GGA-PBEsol run on KLiO [Cmce], (001) surface, 9.6 Å film finished: surface EA = 2.0 eV
HSE run on Ba3CmSe7 [Imm2] finished: calculated Eg (one spin channel) = 1.99 eV
r2SCAN+D3(BJ) run on TiPd2 [I4/mmm], vanadium dopant on a palladium site, 1 in 18 finished: DOS near EF (about ±0.4 eV) = 0.581 states/eV per atom, spin polarization near the Fermi level = 4.57 %, total spin magnetic moment of the cell = 3.072 Bohr magnetons, maximum spin magnetic moment on a single atom = 2.311 Bohr magnetons
r2SCAN + spin-orbit coupling run on Cu2Al2Se3S [C2] finished: undoped electrical conductivity over relaxation time at 900 K = 0.00020 ×10¹⁸ per Ω m s
r2SCAN+D3(BJ) run on C20H8N2S4 [P21], at 3 GPa finished: hole effective mass mh* harmonically averaged over directions = 1.487 m0
HSE run on Tl2CrTi2S6 [P-1] finished: calculated minimum direct energy gap = 1.11 eV, calculated Eg^SOC = 1.10 eV
r²SCAN run on rhombohedral barium titanate [R3m], +0.5% uniaxial strain along [11-20] (remark: without LO-TO splitting) finished: top zone-centre optical mode = 525 cm-1 [observed: unstrained BaTiO3 (R3m): highest zone-centre phonon = 522 cm⁻¹ (single crystal, Raman scattering)]
r2SCAN+rVV10 run on KEuBr3 [Cmcm] finished: Eu quadrupolar coupling constant CQ (absolute value) = 65.0 MHz, highest Eu NQR frequency = 18.2 MHz
SevenNet-0 (machine-learned potential) run on Ni4CoSn [C2/m] finished: bulk modulus K = 186 GPa
r²SCAN run on Ca8Mn3N8 [C2/m] finished: cell volume per atom = 16 Å³ per atom
r2SCAN+rVV10 run on Ba2Sr2BiSbO [I4mm] finished: formation energy per atom = -1.8 eV per atom
r2SCAN+U run on NiFeNbO4F2 [Pm] finished: calculated minimum direct energy gap = 2.38 eV
r2SCAN+rVV10 run on Cs4CdP2 [R-3m] finished: n-type DOS effective mass = 0.31 m0, CB effective density of states at 300 K = 4.3e+18 cm⁻³, energy offset of the second conduction band from the first = 1.06 eV, mh* = 1.6 m0, valence-band density-of-states effective mass = 3.0 m0, effective density of states in the valence band at 300 K = 1.3e+20 cm⁻³
r2SCAN+rVV10 run on PaZrI6 [P-31m] finished: I quadrupolar coupling constant CQ (absolute value) = 257 MHz, highest I NQR frequency = 71.5 MHz
r²SCAN run on CaTh(AsO4)2 [I-4m2] finished: modulus of rigidity (G) = 46 GPa, elastic modulus = 124 GPa
GW (G0W0@r2SCAN) run on gamma-indium monoselenide, +2.4% biaxial strain in the (10-10) plane, other dimensions held finished: calculated lowest direct band-gap energy E_dir = 1.384 eV [observed: unstrained InSe (rhombohedral, R3m): smallest direct gap = 1.35 eV]
r2SCAN+U+rVV10 run on CsZn2CrI8 [R-3] finished: formation energy relative to the convex hull = 55 meV/atom, ρ = 4.99 g/cc, formation enthalpy with spin-orbit coupling = -0.771 eV per atom
r²SCAN run on CaNdNi4P4 [P4/mmm] finished: ρ = 6.25 g/cc, formation energy with respect to competing phases = -1 meV/atom, density of states at the Fermi level = 0.35 per eV per atom
GGA-PBE run on LuPd3 [Pm-3m] finished: lattice parameter along the a axis = 4.091 Å [observed: a = 4.029 Å (diffraction)]
GGA-PBEsol run on Cs3Ag3P2 [R-3m] finished: Debye temperature derived from elastic moduli = 134.2 K
r²SCAN run on MgHgSi2P4 [I-4] finished: modulus of rigidity (G) = 41 GPa, elastic modulus = 106 GPa
r2SCAN+rVV10 run on Cs3US4 [P2/c] finished: formation energy per atom = -1.6 eV per atom
r2SCAN+rVV10 run on Zr0.32Ge0.05Te0.63O2 glass (remark: a learned potential made the glass) finished: harmonic lattice specific heat CV at 100 K = 0.185 J/g·K, harmonic lattice specific heat CV at 150 K = 0.264 J/g·K, harmonic lattice specific heat CV at 200 K = 0.322 J/g·K, harmonic lattice specific heat CV at 250 K = 0.365 J/g·K, harmonic lattice specific heat CV at 300 K = 0.397 J/g·K, harmonic lattice specific heat CV at 400 K = 0.439 J/g·K
r2SCAN+U run on LiWF6 [P-1] finished: first-neighbor distance r(W–F) = 1.89 Å, first-neighbor distance r(Li–F) = 2.00 Å
r²SCAN run on 3R delafossite YCuO2 finished: lattice vibrational free energy at 50 K = 56 meV/atom, lattice vibrational free energy at 100 K = 53 meV/atom, lattice vibrational free energy at 200 K = 40 meV/atom, lattice vibrational free energy at 298 K = 19 meV/atom, lattice vibrational free energy at 600 K = -84 meV/atom, lattice vibrational free energy at 1000 K = -277 meV/atom
HSE run on MnNi7 [Fm-3m], -0.75% biaxial strain in the (001) plane finished: calculated band gap = 0.0 eV
GGA-PBEsol run on Y3Au2Mg3 [P-62m] finished: cell volume per atom = 24 Å³ per atom
RPBE run on Mg3Co2Ga7 [C2/c], (010) surface finished: nitrogen adsorption energy calculated with the RPBE functional = 0.03 eV
r²SCAN run on BaCu(CO3)F2 [Pbcm] (remark: without LO-TO splitting) finished: top zone-centre optical mode = 1564 cm-1
r2SCAN+U run on ZnNiMoO(PO4)2 [Pnma] finished: calculated minimum direct energy gap = 1.68 eV
HSE run on BaIrO5 [P-1] finished: high-frequency relative permittivity = 6.58, refractive index = 2.56, birefringence Δn = 0.472, optical reflectivity at photon energies below Eg = 0.193, electronic polarizability = 15.0 Å³ per formula unit
GGA-PBEsol run on In3Al2N2P3(11-20) [R3m], 5.7 Å film finished: E_vac − E_VBM = 5.3 eV